Simulation summary

Within HISS, the Mg-Rh compound Mg2Rh (No. 15) is found to have a lowest optical phonon at the zone centre (negative if imaginary) of 72.49 cm⁻¹.

Within DFT (r2SCAN), Y2CuZn16 (R3m) is found to have a states at the Fermi level per eV per atom of its element (Y 4d) of 0.85, a states at the Fermi level per eV per atom of its element (Cu 3d) of 0.068 and a states at the Fermi level per eV per atom of its element (Zn 3d) of 0.007.

Within DFT (r2SCAN), the strontium yttrium titanium oxide Sr3YTi2O9 (No. 164) is found to have a net moment of 0.07 μB per atom.

the hafnium indium carbide Hf3InC (No. 63) was studied in DFT (r2SCAN), where its unscreened plasma energy of free electrons equals 4.04 eV, its least unscreened plasma energy over polarisations equals 2.46 eV, its lowest plasmon equals 16.55 eV, its sunlight absorbed by an opaque piece equals 51 %, its daylight through a 10 nm film equals 27 % and its width of hyperbolic range equals 0.03 eV.

Rb5Cl2F3 (No. 12) was studied in r²SCAN+rVV10, where its electrons per atom (filled shells, Rb 4p) equals 6.0, its band centre from the valence band top (filled shells, Rb 4p) equals -7.94 eV, its electrons per atom (filled shells, Cl 3p) equals 5.8, its band centre from the valence band top (filled shells, Cl 3p) equals -0.34 eV, its electrons per atom (filled shells, F 2p) equals 5.9 and its band centre from the valence band top (filled shells, F 2p) equals -0.72 eV.

AgPb(CO3)2 (C2/c) was studied in DFT (r2SCAN), where its mean electron mass equals 2.00 electron masses.

P21/m Pt6Si5(001) on C2/m BaBiO3(001) was studied in r²SCAN+rVV10 (remark: this method failed a lab check: work of separation), where its work of separation equals 2.66 J/m².

BaPt (Cmcm) was studied in DFT (r2SCAN), where its volume equals 29.6 Å³ per atom. Experimentally, BaPt (P63/mmc) has a volume of 30.01 Å³/atom (293 K, diffraction).

Within r²SCAN with HSE06 band edges, a Mg-on-Y substitution (Mg(Y)) in strontium yttrate (No. 227) is found to have a unpaired electrons (charge +1) of 0.00, a unpaired electrons (charge 0) of 1 and a unpaired electrons (charge -1) of 0.00.

spinel tritin tetranitride was studied in OFR2, where its volume equals 13.2 Å³ per atom.

CaMg2La (Fm-3m) was studied in DFT-PBEsol, where its resistivity at 300 K equals 40.0 μΩ cm.

BaTiO3 (110) [P4mm] with a Li3P (10-11) [P63/mmc] overlayer was studied in r²SCAN+rVV10, where its work of separation equals 1.34 J/m², its shortest distance across equals 1.73 Å and its interface dipole equals -0.832 eV.

Within DFT (r2SCAN), Li3RhO3 (R-3) is found to have a r2SCAN gap without the coupling of 2.05 eV.

Within DFT (r2SCAN), the (0 0 1) facet of Ti-V compound TiV (No. 129) (6.4 Å thick film) is found to have a work function of 3.34 eV.

the Sr-Mg-Ag compound Sr3Mg2Ag4 (No. 12) was studied in DFT (r2SCAN), where its shear modulus equals 14.7 GPa, its Young's modulus equals 38.7 GPa, its Poisson ratio equals 0.32, its density equals 4.93 g/cm³, its hydrostatic bulk modulus equals 35.4 GPa and its universal anisotropy index equals 0.75.

Cs2TiO(P2O7) (No. 19) was studied in DFT (r2SCAN), where its electrons per atom (filled shells, O 2p) equals 5.0 and its band centre from the valence band top (filled shells, O 2p) equals -2.41 eV.

Within r²SCAN+U, the lanthanum copper iron oxide La2CuFeO6 (No. 148) is found to have an effective density of valence states at 300 K of 4.5e+19 per cm³, a distance to the next valence band of its spin of 0.06 eV and a distance to the valence top of the other spin of 0.33 eV.

Within DFT-PBEsol, the silver manganese indium sulfide AgMnInS3 (No. 1) is found to have a volume of 22.4 Å³ per atom.

InAl3AsBi3 (Amm2) was studied in DFT (r2SCAN) (remark: without LO-TO splitting), where its top optical phonon equals 323 cm⁻¹.

Pd8As2Te (No. 12) was studied in DFT (r2SCAN), where its interband ε2 (0.5 eV) equals 80, its interband ε2 (0.75 eV) equals 57, its interband ε2 (1 eV) equals 40, its interband ε2 (1.25 eV) equals 30, its interband ε2 (1.5 eV) equals 24 and its interband ε2 (2 eV) equals 14.

Within r²SCAN+U, Ba2La2NiTe2O12 (No. 148) is found to have a mean spins with what they induce (Ni) of 2 μB.

the barium strontium cobalt oxide Ba2SrCo2O6 (No. 166) was studied in r²SCAN+U, where its mean Bader charge (Ba) equals 1.60 e, its mean Bader charge (Sr) equals 1.62 e, its mean Bader charge (Co) equals 1.39 e and its mean Bader charge (O) equals -1.27 e.

a Pb3Mo gate electrode on a-ZrO2 was studied in DFT (r2SCAN) (remark: a learned potential made the glass; this method failed a lab check: effective work function on HfO₂), where its effective work function equals 4.163 eV.

Within r²SCAN+rVV10, the lithium calcium yttrium bromide LiCaYBr6 (No. 163) is found to have a mean electron mass of 1.60 electron masses.